First-principles data

NiAs-type BaO, W on the Ba site (W$_{\mathrm{Ba}}$), site fraction 1/18 | LDA (remark: doubtful: the moment doesn't fit the electron count, so bands are partly filled on this k-mesh) | theoretical largest energy gap near the Fermi level 2.129 eV | theoretical energy of the lowest unoccupied state relative to the highest occupied state 0.000 eV; vs experiment: undoped BaO (NaCl structure, Fm-3m): band gap = 3.98 eV (2 K, direct, at X)
HfGe$_{2}$SiO$_{8}$ (Pm, no. 6), neutral vacancy on the Ge sublattice (V$_{\mathrm{Ge}}$) (site 1 of 2), 48-atom supercell | r²SCAN+D3(BJ) | theoretical largest energy gap near the Fermi level 2.503 eV | theoretical energy of the lowest unoccupied state relative to the highest occupied state 0.000 eV
magnesium indium bromide (MgInBr$_{3}$) (Pnma, no. 62), neutral vacancy on the Mg sublattice (V$_{\mathrm{Mg}}$), 40-atom supercell | vdW-DF3-opt1 | theoretical largest energy gap near the Fermi level 1.142 eV | theoretical energy of the lowest unoccupied state relative to the highest occupied state 1.142 eV
LiNbO3-type MgTiO$_{3}$, Br on the O site (Br$_{\mathrm{O}}$), site fraction 1/24 | SCAN+rVV10 | theoretical largest energy gap near the Fermi level 3.235 eV | theoretical energy of the lowest unoccupied state relative to the highest occupied state 0.379 eV; vs experiment: undoped MgTiO3 (R-3): band gap = 3.7 eV (298 K)
GaS (R-3m) | HSE06+D3(BJ) | theoretical largest energy gap near the Fermi level 2.449 eV | theoretical energy of the lowest unoccupied state relative to the highest occupied state 2.449 eV; vs experiment: GaS (3-layer polytype, R-3m): band gap = 2.55 eV (film, room-temperature photoluminescence)
2H-SnS$_{2}$ (P$\bar{3}$m1, no. 164) | M05-2X | theoretical largest energy gap near the Fermi level 4.539 eV | theoretical energy of the lowest unoccupied state relative to the highest occupied state 4.539 eV; vs experiment: band gap = 2.34 eV (indirect absorption edge at 5-300 K)
Zr2Sn3S5Se5 (P3m1) | HLE16 | theoretical largest energy gap near the Fermi level 0.710 eV | theoretical energy of the lowest unoccupied state relative to the highest occupied state 0.710 eV
monoclinic InNbO$_{4}$, Si on the In site (Si$_{\mathrm{In}}$), site fraction 1/4 | HSE12 | theoretical largest energy gap near the Fermi level 3.471 eV | theoretical energy of the lowest unoccupied state relative to the highest occupied state 1.430 eV | total magnetization of the cell 1 μB | maximum spin magnetic moment on a single atom 0.498 μB
K$_{2}$TiBr$_{4}$I$_{2}$ (C2/m, no. 12), Sc on the Ti site (Sc$_{\mathrm{Ti}}$), site fraction 1/4 | PBEsol | theoretical largest energy gap near the Fermi level 1.233 eV | theoretical energy of the lowest unoccupied state relative to the highest occupied state 0.000 eV
magnesium hafnium titanium nitride (Mg$_{3}$HfTi$_{2}$N$_{6}$) (C2/m, no. 12) | rVV10 | theoretical largest energy gap near the Fermi level 0.585 eV | theoretical energy of the lowest unoccupied state relative to the highest occupied state 0.585 eV
scandium indium aluminum nitride (Sc$_{4}$In$_{2}$AlN$_{7}$) (C2/m, no. 12), Ti on the Sc site (Ti$_{\mathrm{Sc}}$) (site 2 of 2), site fraction 1/8 | HSE06 | theoretical largest energy gap near the Fermi level 1.523 eV | theoretical energy of the lowest unoccupied state relative to the highest occupied state 0.000 eV
Ga3Al2N5 (Imm2), Zn substituting for Ga (site 1 of 2), 1 in 15 | r2SCAN | theoretical largest energy gap near the Fermi level 2.929 eV | theoretical energy of the lowest unoccupied state relative to the highest occupied state 0.000 eV; vs experiment: Al0.4Ga0.6N (alloy, wurtzite, P63mc): band gap = 4.22 eV (film, 295 K, optical transmission)